Computed values

Fe7Ni5 (space group Pmm2) by DFT-HSE06 → calculated band gap 0.00 eV
FeGdMg11O36Si11 (space group Pm, monoclinic) by HSEsol → calculated band gap 3.37 eV
Se4Ti3 (space group C2/m, monoclinic), external pressure of 6 GPa by DFT-r2SCAN → calculated band gap 0.00 eV; vs expt.: Se4Ti3 (C2/m) at ambient pressure: band gap = 0 eV (metallic, no gap)
BaNi (space group P6_3/mmc, hexagonal), using the BaPt cell parameters by optB86b-vdW → calculated band gap 0.00 eV
Nb2Te (space group P4/nmm, tetragonal) by DFT-r2SCAN → calculated band gap 0.00 eV
La4S3 (space group Cmmm, orthorhombic) by DFT-r2SCAN → calculated band gap 0.00 eV
CdPb3S4(100) surface (space group Imm2, orthorhombic), 10.1-Å-thick slab by DFT-r2SCAN → calculated band gap 1.03 eV
CTe3Zr3 (space group P2_1/m, monoclinic) by DFT-HSE06 → calculated band gap 0.00 eV
As2OS2 (space group Cmc2_1, orthorhombic) by optPBE-vdW → calculated band gap 1.33 eV
C3Hf2Ti (space group P-3m1, trigonal) by DFT-HSE06 → calculated band gap 0.00 eV
O14P4Sn3 (space group P2_1/c, monoclinic) by DFT-r2SCAN → calculated band gap 4.06 eV
CoFeSiV (space group P4_222, tetragonal) by DFT-PBEsol → calculated band gap 0.00 eV
O5TaV (space group P4/n, tetragonal) by DD-r²SCANH with spin-orbit coupling → calculated band gap 3.98 eV
C15H16N2 (space group P-1, triclinic) by DFT-HSE06 → calculated band gap 3.72 eV
CuAl (space group Pm-3m), +0.8% biaxial strain in the (001) plane by rSCAN → calculated band gap 0.00 eV; vs expt.: unstrained CuAl (body-centered orthorhombic): band gap = 0 eV (metallic, no gap)
Mg2S4Si (space group I-42m, tetragonal) by DFT-PBEsol → calculated band gap 3.57 eV
IOY (space group P4/nmm, tetragonal) by HSE06+D3(BJ) → calculated band gap 4.47 eV
As3CsRb (space group Fmmm, orthorhombic) by HSE12 → calculated band gap 1.03 eV
AmGeKS4 (space group P2_1, monoclinic) by DFT-HSE06 → calculated band gap 2.01 eV
C2GaTi4 (space group R-3m, rhombohedral) by DFT-r2SCAN → calculated band gap 0.00 eV
Nb8Ta3 (space group C2/m, monoclinic) by DFT-r2SCAN → calculated band gap 0.00 eV
Sc2Se3 (space group P-3m1, trigonal) by r²SCAN+rVV10 → calculated band gap 1.46 eV; vs expt.: Sc2Se3 (Fddd): band gap = 2.13 eV
K4Ac3CdO8 (space group C2/m) by DFT-HSE06 → calculated band gap 0.11 eV
Hf3S5SnTe3 (space group P3m1, trigonal) by optB88-vdW → calculated band gap 0.00 eV
O8VYZr2 (space group I-4, tetragonal) by DFT-HSE06 → calculated band gap 3.76 eV
Sr2FeAuO6 (space group R-3) by DFT-HSE06 (remark: not the ground state; doubtful) → calculated band gap 1.74 eV
antiperovskite InNSc3, external pressure of 1.5 GPa by DFT-HSE06 → calculated band gap 0.00 eV
CrF12Ta2 (space group P-1, triclinic) by r²SCAN+U+rVV10 → calculated band gap 1.91 eV
BrNSi (space group Pbca, orthorhombic) by G0W0 with spin-orbit coupling → calculated band gap 6.92 eV
AgCaF6Fe (space group P4_2nm, tetragonal) by DFT-HSE06 → calculated band gap 3.45 eV
AgBF6Hg (space group P1, triclinic) by DFT-HSE06 → calculated band gap 3.86 eV
CuGeLa3Se7 (space group P6_3, hexagonal), geometry optimized at the r²SCAN+rVV10 level by CAM-B3LYP → calculated band gap 4.78 eV; vs expt.: band gap = 2.0 eV (hexagonal, approximate value)